{"formula": "BaTiO3 (P4mm, 5 atoms per cell, powder XRD)", "source": "experimental", "unit cell volume [Å³]": 65}
{"formula": "NdB4 (tetragonal, P4/mbm, Z = 4)", "source": "experimental", "unit cell volume [Å³]": 214}
{"formula": "C4H3NO (P-1, Z = 4, 293 K, diffraction)", "source": "experimental", "unit cell volume [Å³]": 378}
{"formula": "NaYSe2O6 (Pna21, 40 atoms per cell, diffraction)", "source": "experimental", "unit cell volume [Å³]": 587}
{"formula": "TbHC3O6 (Pnma, 44 atoms per cell, 296 K, diffraction)", "source": "experimental", "unit cell volume [Å³]": 491}
{"formula": "Ce3B2N4 (Immm, 18 atoms per cell, diffraction)", "source": "experimental", "unit cell volume [Å³]": 241}
{"formula": "NiO6N8H12 (P-3c1, Z = 2, 150 K, diffraction)", "source": "experimental", "unit cell volume [Å³]": 430}
{"formula": "PrAlGe (I41md, 12 atoms per cell, 295 K, powder X-ray diffraction)", "source": "experimental", "unit cell volume [Å³]": 264}
{"formula": "Ni2MnSn (D0_3, Fm-3m, 16 atoms per cell)", "source": "experimental", "unit cell volume [Å³]": 222}
{"formula": "HgTe (F-43m, 8 atoms per cell, diffraction)", "source": "experimental", "unit cell volume [Å³]": 270}
{"formula": "TaC (Fm-3m, 8 atoms per cell)", "source": "experimental", "unit cell volume [Å³]": 88}
{"formula": "TbB4 (ThB4 type, P4/mbm, Z = 4, single crystal, neutron diffraction)", "source": "experimental", "unit cell volume [Å³]": 205}
{"formula": "AlPO4 (berlinite (trigonal), P3121, 18 atoms per cell, 858 K)", "source": "experimental", "unit cell volume [Å³]": 243}
{"formula": "NbCoO4 (C2/m, Z = 4, diffraction)", "source": "experimental", "unit cell volume [Å³]": 282}
{"formula": "Bi2Te3 (rhombohedral tetradymite, R-3m, hexagonal axes, 15 atoms per cell, hexagonal setting, diffraction)", "source": "experimental", "unit cell volume [Å³]": 508}
{"formula": "GdCuAl (ZrNiAl type, P-62m, 9 atoms per cell)", "source": "experimental", "unit cell volume [Å³]": 176}
{"formula": "NiO (trigonally distorted rock salt, R-3m, hexagonal axes, Z = 3, hexagonal setting, powder X-ray diffraction)", "source": "experimental", "unit cell volume [Å³]": 55}
{"formula": "Cu2Mg (Cu2Mg type (C15), Fd-3m, Z = 8)", "source": "experimental", "unit cell volume [Å³]": 349}
{"formula": "Co2HfAl (Fm-3m, Z = 4, 298 K)", "source": "experimental", "unit cell volume [Å³]": 218}
{"formula": "Ba3Mn2O8 (rhombohedral (hexagonal setting), R-3m, hexagonal axes, 39 atoms per cell, powder, 300 K, hexagonal setting, diffraction)", "source": "experimental", "unit cell volume [Å³]": 606}
{"formula": "Fe (Im-3m, 2 atoms per cell)", "source": "experimental", "unit cell volume [Å³]": 23}
{"formula": "Sm3Ga5O12 (garnet, Ia-3d, 160 atoms per cell, 298 K)", "source": "experimental", "unit cell volume [Å³]": 1920}
{"formula": "LiMn2O4 (Fd-3m, 56 atoms per cell, diffraction)", "source": "experimental", "unit cell volume [Å³]": 556}
{"formula": "Nb2NiO6 (Pbcn, Z = 4, diffraction)", "source": "experimental", "unit cell volume [Å³]": 402}
{"formula": "YOF (R-3m, hexagonal axes, 18 atoms per cell, powder, X-ray diffraction)", "source": "experimental", "unit cell volume [Å³]": 236}
{"formula": "Mn2Gd (C15, Fd-3m, Z = 8)", "source": "experimental", "unit cell volume [Å³]": 461}
{"formula": "Cu3N (anti-ReO3 type, Pm-3m, 4 atoms per cell, 300 K)", "source": "experimental", "unit cell volume [Å³]": 56}
{"formula": "Li7MnN4 (P-43n, 96 atoms per cell, 293 K, diffraction)", "source": "experimental", "unit cell volume [Å³]": 874}
{"formula": "ZnGa2O4 (spinel, Fd-3m, Z = 8)", "source": "experimental", "unit cell volume [Å³]": 586}
{"formula": "BaCuSi2O6 (I41/acd, Z = 16, diffraction)", "source": "experimental", "unit cell volume [Å³]": 2220}
{"formula": "NbAlRu2 (Fm-3m, 16 atoms per cell, diffraction)", "source": "experimental", "unit cell volume [Å³]": 231}
{"formula": "CoSe (P4/nmm, 4 atoms per cell, 3 K, neutron powder diffraction)", "source": "experimental", "unit cell volume [Å³]": 73}